First-principles data

Crystal; Space group; Theory; Result; observed
Sc2ZnCoGa4; Amm2; MACE-MPA-0 (machine-learned potential); "shear modulus (VRH average) 55.87 GPa; E_Hill 139.9 GPa; polycrystalline Poisson's ratio ν (Hill average) 0.252; longitudinal wave speed c_L in a polycrystal 5.154 km s⁻¹; transverse sound velocity v_t of the polycrystalline aggregate 2.969 km s⁻¹; θ_D from the mean sound velocity 388.3 K"; -
4H-lead diiodide; -; optB86b-vdW; V/N 42.3 Å³ per atom; volume 41.84 Å³/atom (diffraction)